Calculated properties

Calculations on the (110) surface of NiSb2O6 [P42/mnm] with r²SCAN+U yield a surface ionization potential of 7.25 eV.
With r²SCAN+U, we obtain for CoPO₄ [P2₁/c] an E_above_hull of 72 meV atom⁻¹ and a volumetric mass density of 3.08 g cm⁻³.
Calculations on Nb₂PdSn [Immm] with r²SCAN yield an average volume per atom of 17.6 Å³/atom.
Calculations on RbAg₂SbS₄ [P3₂21] with r²SCAN with spin–orbit coupling yield a magnitude of the valence-band spin splitting of 0.00 meV, a VB spin-splitting coefficient α of 0.05 eV Å and a spin-splitting energy ΔE (CB) of 0.00 meV.
With r²SCAN, we obtain for ZrIn₂Al [P4/mmm] a principal component of the electric field gradient at the zirconium site of 2.22 ×10²¹ V/m², a Zr quadrupolar asymmetry parameter ηQ of 0.00, an absolute value of eQV_zz/h at the zirconium nucleus of 9.44 MHz, a position of the highest-frequency peak in the zirconium NQR spectrum of 2.83 MHz, a principal component of the electric field gradient at the indium site of 9.49 ×10²¹ V/m² and an In quadrupolar asymmetry parameter ηQ of 0.18.
With r²SCAN, we obtain for chalcopyrite AgAlS₂ (absolute temperature 300 K) a median mean free path of heat carriers of 7.6 nm, a median speed of heat-carrying phonons of 1.6 km s⁻¹ and a median lifetime of the phonons responsible for heat conduction of 5.5 ps.
With r²SCAN+rVV10, we obtain for BaHfCl₆ [C2/c] an electron DOS mass mde of 5.7 m_e, an effective density of states at the conduction band edge at 300 K of 3.4e+20 per cm³, an energy difference between the first and second conduction bands of 0.10 eV, a valence-band hole effective mass of 6.9 m_e, an effective hole mass for density of states calculations of 7.6 m_e and an effective density of states in the valence band at 300 K of 5.3e+20 per cm³.
With optB88-vdW, we obtain for Ba4SbSe2Br [I4/mmm] a harmonic average of the effective mass of holes over crystal directions of 0.308 m_e, an arithmetic mean of the Voigt and Reuss shear moduli of 19.31 GPa, a VRH-averaged elastic modulus E of 48.03 GPa, an elastic constant C11 of 79.03 GPa, an elastic constant C12 of 8.38 GPa and an elastic constant C13 of 8.75 GPa.
With PBEsol, we obtain for Ta₂Ti₂Cu₃ [P3m1] an E_f of -0.04 eV/atom.
Calculations on CS₂ [P4₂/mnm] (1.5 GPa) with MS2 yield a calculated lowest direct bandgap of 2.845 eV.
Calculations on I₂O₅ [P2₁/c] with r²SCAN+rVV10 yield an E_f of -0.29 eV/atom. Experimentally, I2O5 (P21/c) has a formation enthalpy of -158.1 kJ/mol.
Calculations on ZnIn₂Se₄ [P-42m] ((001) plane strained biaxially by -1%) with r²SCAN+D4 yield an average volume per atom of 26.8 Å³/atom. In the lab, unstrained ZnIn2Se4 (I-4) shows a volume of 26.60 Å³/atom (diffraction).
With r²SCAN, we obtain for Nb₂BAs [P6₃/mmc] an absolute value of eQV_zz/h at the boron nucleus of 0.059 MHz, a position of the highest-frequency peak in the boron NQR spectrum of 0.030 MHz, a principal component of the electric field gradient at the arsenic site of -3.95 ×10²¹ V/m², an As quadrupolar asymmetry parameter ηQ of 0.00, an absolute value of eQV_zz/h at the arsenic nucleus of 29.7 MHz and a position of the highest-frequency peak in the arsenic NQR spectrum of 14.8 MHz.
Calculations on AgCd2GaTe4 [I-42m] with r²SCAN+rVV10 yield a mean phonon frequency ⟨ω⟩ for Ag atoms of 77 cm⁻¹, a mean phonon frequency ⟨ω⟩ for Cd atoms of 96 cm⁻¹, a mean phonon frequency ⟨ω⟩ for Ga atoms of 161 cm⁻¹ and a mean phonon frequency ⟨ω⟩ for Te atoms of 110 cm⁻¹.
Calculations on Li4FeHfO6 [C2] with r²SCAN+U shifted to the HSE06 gap yield a calculated onset–gap separation (E_onset − E_gap) of 0.30 eV, a direct optical absorption onset E_onset at 10 μm⁻¹ of 1.94 eV and a photovoltaic efficiency limit of a 0.5 μm film from direct optical transitions of 12.4 %.
With r²SCAN+U, we obtain for K4MnF6 [R-3c] an E_above_hull of 8 meV atom⁻¹ and a volumetric mass density of 2.89 g cm⁻³.
With HSE06, we obtain for cubic Sc2O3 [Ia-3] a calculated electronic band gap of 5.69 eV. In the lab, it shows a band gap of 6.0 eV (approximate).
Calculations on BaYFe2O5 [P4/mmm] with r²SCAN yield an average spin moment per Fe atom including induced moments of 4.26 μB.
With r²SCAN with HSE06 band edges, we obtain for substitutional Ho on the Cu site in Cu₂O₃ [Fdd2] (remark: 4f levels left out) a trap level Et − Ev (0/+1) of 0.96 eV and a trap depth Ec − Et (0/+1) of 0.58 eV.
With HSE06 with spin–orbit coupling, we obtain for hole-type charge carriers in double perovskite Ba₂ScNbO₆ a 600 K Seebeck coefficient when doped to 1e+18 carriers per cubic centimeter of 814 uV/K, a 600 K Seebeck coefficient when doped to 1e+19 carriers per cubic centimeter of 616 uV/K, a 600 K Seebeck coefficient when doped to 1e+20 carriers per cubic centimeter of 418 uV/K and a 600 K Seebeck coefficient when doped to 1e+21 carriers per cubic centimeter of 222 uV/K.
Calculations on interstitial Cr in MgO [Fm-3m] with HSE06 yield a trap level Et − Ev (+2/+3) of 2.77 eV, a trap depth Ec − Et (+2/+3) of 3.77 eV, a trap level Et − Ev (+1/+2) of 3.79 eV, a trap depth Ec − Et (+1/+2) of 2.75 eV, a trap level Et − Ev (0/+1) of 5.72 eV and a trap depth Ec − Et (0/+1) of 0.82 eV.
With r²SCAN, we obtain for In₄B₆O₁₅ [R3] a shortest B–O bond length of 1.36 Å and a shortest In–O bond length of 2.08 Å.
With HSE06 with spin–orbit coupling, we obtain for holes in AsSeS [C2/m] a 300 K Seebeck coefficient when doped to 1e+18 carriers per cubic centimeter of 600 uV/K, a 300 K Seebeck coefficient when doped to 1e+19 carriers per cubic centimeter of 404 uV/K, a 300 K Seebeck coefficient when doped to 1e+20 carriers per cubic centimeter of 219 uV/K and a 300 K Seebeck coefficient when doped to 1e+21 carriers per cubic centimeter of 83 uV/K.
With r²SCAN, we obtain for La₆Ag₅Al [Cmmm] an incompressibility of 53 GPa.
Calculations on Na₃BO₃ [P2₁/c] with r²SCAN yield a frequency of the highest phonon mode of 1313 cm⁻¹, a frequency of the uppermost LO branch as q → 0 of 1313 cm⁻¹, a ⟨ωph⟩ of 406 cm⁻¹, a first-moment Debye temperature of 779 K, a largest gap in the phonon spectrum of 288 cm⁻¹ and a phonon zero-point energy EZP of 75.5 meV atom⁻¹.
With HSE06, we obtain for substitutional Al on the Ga site next to substitutional Sn on the In site in InGaZnO₄ [P2/m] (ordered alloy) a binding energy of the complex for p-type limit, EF = Ev (positive if bound) of 0.01 eV, a binding energy of the complex for EF = Ev + Eg/2 (positive if bound) of 0.01 eV, a binding energy of the complex for n-type limit, EF = Ec (positive if bound) of 0.01 eV and a binding energy of the complex for neutral pair from neutral constituents (positive if bound) of 0.01 eV.
Calculations on Au4ZnGe2 [P4/mmm] with PET-OMat-S (machine-learned potential) yield an incompressibility of 87 GPa.
Calculations on substitutional Cl on the O site in ilmenite-type LiNbO₃ [R-3] with r²SCAN with HSE06 band edges yield a PL band width W(300 K) for hole capture by the 0 state of 0.70 eV.
Calculations on CdZnSe2 [Pmn21] with r²SCAN+rVV10 yield a spontaneous polarization Ps of 52.8 μC cm⁻², an upper limit of the energy barrier to polarisation reversal of 139 meV atom⁻¹, an upper bound to the double-well depth of the polar distortion of 139 meV atom⁻¹, an upper bound on the ideal switching field of 30.6 MV/cm and an energy difference ΔE (non-polar reference minus polar structure) of 139 meV atom⁻¹.
Calculations on a substitutional Bi impurity next to a substitutional Bi impurity in Si with HSE06 (remark: shallow levels aren't counted) yield a maximum stable charge of 2 e and a most negative stable charge state of 0 e.
With r²SCAN, we obtain for Sc₂ZnGa₃ [Fmmm] a shortest Zn–Ga bond length of 2.44 Å and a shortest Sc–Ga bond length of 2.96 Å.
Calculations on holes in BiSe2 [C2/m] with HSE06 with spin–orbit coupling yield a 900 K Seebeck coefficient when doped to 1e+18 carriers per cubic centimeter of 314 uV/K, a 900 K Seebeck coefficient when doped to 1e+19 carriers per cubic centimeter of 428 uV/K, a 900 K Seebeck coefficient when doped to 1e+20 carriers per cubic centimeter of 250 uV/K and a 900 K Seebeck coefficient when doped to 1e+21 carriers per cubic centimeter of 109 uV/K.